Simulation summary

- (10-10) Al9Ni3Er surface (space group R32, No. 155), NM calculation: r2SCAN meta-GGA γ_surf 1.63 J m⁻²
- Bi3Ga3Sc10 (space group P-62m, No. 189): r2SCAN meta-GGA total magnetic moment per atom 0.05 Bohr magnetons per atom
- S in place of As or P at the interface of In0.5Ga0.5As on InP(001), 1.43×10¹⁴ per cm²: HSE06 hybrid DFT dopant energy at the interface relative to that in bulk InP -0.04 eV, dopant energy at the interface relative to that in bulk In0.5Ga0.5As -0.06 eV, partitioning energy (bulk In0.5Ga0.5As minus bulk InP) 0.01 eV
- Fe2P-type Pt2Ge, free holes: HSE06 + spin-orbit coupling maximum power factor divided by relaxation time at 300 K 0.21 ×10¹⁰ W/(m K² s), maximum power factor divided by relaxation time at 600 K 0.96 ×10¹⁰ W/(m K² s), maximum power factor divided by relaxation time at 900 K 2.3 ×10¹⁰ W/(m K² s)
- AlSrON (space group Pca21, No. 29): r2SCAN meta-GGA (remark: signs depend on the cell's orientation) r33 -1.55 pm/V, r42 1.20 pm/V, r23 0.77 pm/V, r51 -0.55 pm/V, r13 -0.24 pm/V
- Ga3Co4Mn (space group Pmmm, No. 47): r2SCAN meta-GGA unscreened Drude plasma energy 3.38 eV, minimum unscreened ħω_p over polarizations 2.33 eV, lowest volume plasmon energy E_p 17.97 eV, total solar absorptance of an opaque surface 48 %, visible transmittance T_vis at a film thickness of 10 nm 26 %, hyperbolic window width 0.00 eV
- non-crystalline Pb–Ti–Te–O (8.7 at.% Pb, 6.2 at.% Ti, 21.4 at.% Te and 63.8 at.% O): r2SCAN+rVV10 (remark: a learned potential made the glass) mass density 5.945 g/cm^3, modulus of elasticity 41.117 GPa, average cation coordination number 4.756, average bond length 2.128 Å, ΔE_f -1.554 eV per atom
- In3Cu2Sr (space group Cmcm, No. 63): r2SCAN meta-GGA absorption cross section per unit volume of a small sphere in water from 400 to 700 nm 12 μm²/μm³, absorption cross section per unit volume of a small sphere in water from 700 to 1350 nm 3.5 μm²/μm³
- cubic BaF2 (space group Fm-3m, No. 225): r2SCAN meta-GGA (remark: without LO-TO splitting) maximum zone-center phonon frequency (no LO-TO splitting) 243 cm^-1; vs observed: highest zone-centre phonon 240.9 cm⁻¹ (fluorite, single crystal, 300 K, Raman spectroscopy)
- KLi2SbCl6 (space group R-3): r2SCAN+rVV10 conduction-band effective mass 1.40 m_0
- ZrZn on 4H-SiC(000-1): r2SCAN with HSE06 band edges (remark: this method failed its lab check) n-SBH 1.64 eV, p-SBH 1.50 eV
- wurtzite AlP, temperature: 300: HSE06 hybrid DFT κ_L along the highest-κ_L direction (BTE, HSE06, 300 K) 95.71 W/m-K, mean phonon thermal conductivity κ_ph at 300 K for isotopically pure material (Boltzmann transport, HSE06) 93.42 W/m-K, relative contribution of four-phonon processes to the scattering of heat-carrying modes at 300 K, from the Boltzmann transport equation with HSE06 8.7 %, phonon MFP at 50% of cumulative κ_L at 300 K from the HSE06 Boltzmann transport equation 207.4 nm, lattice thermal conductivity κ_a at 300 K (Boltzmann transport, HSE06 hybrid functional) 95.71 W/m-K, HSE06-BTE κ_l ∥ b at 300 K 95.71 W/m-K; vs observed: AlP (zincblende, F-43m): thermal conductivity 0.9 W/(cm K)
- ScInPbCl6 (space group P312): r2SCAN meta-GGA V/N 31.9 Å3/atom
- InSe(0001) (P-6m2)/SiO2(001) (P41212) interface: r2SCAN+rVV10 work of interfacial separation 0.68 J m⁻², shortest interatomic distance across the interface 2.16 Å, interface dipole potential -2.42 eV
- non-crystalline Si–Al–Ti–O (17.9 at.% Si, 14.3 at.% Al, 3.6 at.% Ti and 64.3 at.% O): r2SCAN+rVV10 (remark: a learned potential made the glass) minimum thermal conductivity κ_min at 300 K from the Cahill model 1.2 W/m-K, Cahill-Pohl minimum thermal conductivity at high temperature 1.4 W/m-K, longitudinal sound velocity 6.51 km s⁻¹, transverse acoustic velocity 3.76 km s⁻¹
- Ta3Ge (space group I-4), dilute As solute: r2SCAN meta-GGA (remark: it replaces Ge; with a chemical potential of -1.24 eV for the replaced atom) solution energy referenced to the solute's elemental chemical potential -1.61 eV
- Ti2C (space group P-3m1), (01-12) surface: r2SCAN meta-GGA γ_surf 2.03 J m⁻²
- ZnRb2CsH5 (space group I4/mcm, No. 140): r2SCAN meta-GGA V/N 20.8 Å3/atom
- Mg3EuCs4F12 (space group R-3m, No. 166): r2SCAN meta-GGA energy offset ΔE to the next same-spin valence band 0.00 eV
- Mg5Au (space group P-62m, No. 189): DFT (PBEsol) compression modulus 53 GPa
- Sr2YBiSe5 (space group C2): r2SCAN meta-GGA ρ 5.21 g/cm^3, energy relative to competing phases 69 meV atom⁻¹, E_coh per atom 4.24 eV per atom
- Tl2FeLa6 (space group C2/m, No. 12): PBEsol+DMFT at 600 K with a fixed double counting, paramagnetic DMFT bandgap E_g in the PM phase 0.0 eV, effective mass enhancement from dynamical mean-field theory 1.02, γ per formula unit (DMFT) 15.8 mJ/(mol K²), maximum root-mean-square z component of the instantaneous local moment in DMFT 1.68 μ_B, maximum persistent local moment μ_loc (one Cartesian component, paramagnetic DMFT) 0.10 μ_B
- SrTeS3 (space group P21/m, No. 11): r2SCAN+rVV10 E above hull 109 meV atom⁻¹, E_coh per atom 3.66 eV per atom, ρ 4.11 g/cm^3, formation enthalpy with spin-orbit coupling -0.917 eV per atom
- Fe3TiSi2 (space group P-3m1, No. 164): r2SCAN meta-GGA V/N 10.9 Å3/atom